{"formula": "LiCu3O2", "sg": "R-3m", "xc": "HSE06", "volume per atom [Å3/atom]": 12.8}
{"formula": "Ni3InH", "sg": "P63/mmc", "xc": "r²SCAN", "volume per atom [Å3/atom]": 10.4}
{"formula": "γ-magnesium silver antimonide", "case": "external pressure of 1.5 GPa", "xc": "LDA", "volume per atom [Å3/atom]": 21.5, "observed": "MgAgSb (I-4c2) at ambient pressure: volume 22.27 Å³/atom (diffraction)"}
{"formula": "cubic Tb2PdTl", "sg": "Fm-3m, No. 225", "xc": "PBE", "volume per atom [Å3/atom]": 24.9}
{"formula": "trigonal AgCuAl2", "sg": "P3m1, No. 156", "xc": "r²SCAN", "volume per atom [Å3/atom]": 15.1}
{"formula": "LiIr2Zn2", "sg": "R-3m", "xc": "r2SCAN+rVV10", "volume per atom [Å3/atom]": 13.6}
{"formula": "trigonal Li13Al2Si3", "sg": "P-3m1, No. 164", "xc": "PBE", "volume per atom [Å3/atom]": 15.2}
{"formula": "monoclinic Li11Co2N7", "sg": "C2, No. 5", "case": "NSP calculation", "xc": "r²SCAN", "volume per atom [Å3/atom]": 9.4}
{"formula": "tetragonal LaCuSb2", "sg": "P4/nmm, No. 129", "xc": "PET-OMAD-S (machine-learned potential)", "volume per atom [Å3/atom]": 24.0}
{"formula": "RuO2", "sg": "P42/mnm", "case": "+3% biaxial strain in the (001) plane", "xc": "LDA", "volume per atom [Å3/atom]": 10.4, "observed": "unstrained RuO2 (P42/mnm): volume 10.45 Å³/atom (diffraction)"}
{"formula": "cubic ordered SrI0.5Cl1.5", "sg": "Pn-3m, No. 224", "xc": "r2SCAN+rVV10", "volume per atom [Å3/atom]": 32.0}
{"formula": "rhombohedral BiScBr6", "sg": "R3, No. 146", "xc": "r2SCAN+rVV10", "volume per atom [Å3/atom]": 32.6}